{"formula": "CsBH4S4", "sg": "I-4, tetragonal", "xc": "DFT-r2SCAN", "volume per atom [Å³/atom]": 19.3}
{"formula": "Sc3NbH8", "sg": "I4/mmm, tetragonal", "xc": "DFT-r2SCAN", "volume per atom [Å³/atom]": 8.6}
{"formula": "rock-salt LaS", "sg": "Fm-3m, cubic", "case": "at 1 GPa", "xc": "PBE+D3", "volume per atom [Å³/atom]": 24.4, "lab value": "LaS (Fm-3m) at ambient pressure: volume 24.24 Å³/atom (diffraction)"}
{"formula": "SrGeSeS", "sg": "P21, monoclinic", "xc": "r2SCAN+rVV10", "volume per atom [Å³/atom]": 25.4}
{"formula": "tetragonal MnFeAs", "sg": "P4/nmm", "xc": "DFT-r2SCAN", "volume per atom [Å³/atom]": 14.7, "lab value": "volume 14.00 Å³/atom (diffraction)"}
{"formula": "Ga2AlN3", "sg": "I-4m2, tetragonal", "xc": "rSCAN", "volume per atom [Å³/atom]": 11.3}
{"formula": "Rb2PdO2", "sg": "Immm, orthorhombic", "xc": "r2SCAN+rVV10", "volume per atom [Å³/atom]": 17.5}
{"formula": "CdH2", "sg": "Fm-3m", "xc": "r2SCAN+D3(BJ)-ATM", "volume per atom [Å³/atom]": 10.6}
{"formula": "MoP2", "sg": "P6/mmm, hexagonal", "xc": "DFT-r2SCAN", "volume per atom [Å³/atom]": 13.8}
{"formula": "LuCo4Ge2", "sg": "P42/mnm", "xc": "DFT-r2SCAN", "volume per atom [Å³/atom]": 13.8}
{"formula": "HfNiGe", "sg": "F-43m, cubic", "case": "-2.4% biaxial strain in the (001) plane", "xc": "DFT-r2SCAN", "volume per atom [Å³/atom]": 15.9}
{"formula": "MgPt2Al", "sg": "Fm-3m, cubic", "xc": "DFT-r2SCAN", "volume per atom [Å³/atom]": 14.8}
{"formula": "Be11C4N2", "sg": "Amm2, orthorhombic", "xc": "r2SCAN+rVV10", "volume per atom [Å³/atom]": 7.0}
{"formula": "Cs2ZrTe3", "sg": "Cmcm, orthorhombic", "xc": "HSEsol", "volume per atom [Å³/atom]": 44.0}
{"formula": "Hf2Au", "sg": "I4/mmm, tetragonal", "xc": "PBE+rVV10L", "volume per atom [Å³/atom]": 20.3, "lab value": "volume 20.19 Å³/atom (diffraction)"}
{"formula": "Y2ScMg2Ga", "sg": "P4/mmm, tetragonal", "xc": "DFT-PBEsol", "volume per atom [Å³/atom]": 23.6}
{"formula": "B2 HfOs", "xc": "DFT-r2SCAN", "volume per atom [Å³/atom]": 17.1, "lab value": "volume 16.99 Å³/atom (diffraction)"}
{"formula": "NiCr2GeO6", "sg": "R3", "xc": "DFT-r2SCAN", "volume per atom [Å³/atom]": 9.6}
{"formula": "NaLi2Sb", "sg": "Fm-3m", "case": "at 5 GPa", "xc": "DFT-PBEsol", "volume per atom [Å³/atom]": 17.2}
{"formula": "rock-salt ZrC", "xc": "DFT-r2SCAN", "volume per atom [Å³/atom]": 13.1, "lab value": "volume 12.98 Å³/atom (298 K, diffraction)"}
{"formula": "CdZnBe2Te4", "sg": "I-42m, tetragonal", "xc": "r2SCAN+rVV10", "volume per atom [Å³/atom]": 26.6}
{"formula": "TiCd", "sg": "P4/nmm, tetragonal", "xc": "DFT-PBE", "volume per atom [Å³/atom]": 19.2, "lab value": "volume 18.88 Å³/atom (diffraction)"}
{"formula": "GaSb", "xc": "revPBE+D3(BJ)", "volume per atom [Å³/atom]": 28.5}
{"formula": "BiNbS2", "sg": "P-6m2, hexagonal", "xc": "r2SCAN+rVV10", "volume per atom [Å³/atom]": 21.6}
{"formula": "CuBP2Se6", "sg": "P1, triclinic", "xc": "r2SCAN+rVV10", "volume per atom [Å³/atom]": 22.6}
{"formula": "MgH2F4", "sg": "Pmn21, orthorhombic", "xc": "r2SCAN+rVV10", "volume per atom [Å³/atom]": 9.2}
{"formula": "MnPaF6", "sg": "Fm-3m", "xc": "r2SCAN+U", "volume per atom [Å³/atom]": 20.0}
{"formula": "NaLiSi", "sg": "P4/nmm", "xc": "DFT-PBE", "volume per atom [Å³/atom]": 22.5}
{"formula": "Sr2NCl", "sg": "R-3m, rhombohedral", "xc": "DFT-PBEsol", "volume per atom [Å³/atom]": 22.3, "lab value": "volume 22.81 Å³/atom (diffraction)"}
{"formula": "L21 ScNi2Sn", "xc": "MACE-MPA-0 (machine-learned potential)", "volume per atom [Å³/atom]": 15.3, "lab value": "volume 15.10 Å³/atom (diffraction)"}
{"formula": "Lu2VO5", "sg": "C2/m, monoclinic", "xc": "DFT-r2SCAN", "volume per atom [Å³/atom]": 12.2}
{"formula": "TiVMo2O6", "sg": "R3, rhombohedral", "xc": "r2SCAN+U+rVV10", "volume per atom [Å³/atom]": 11.1}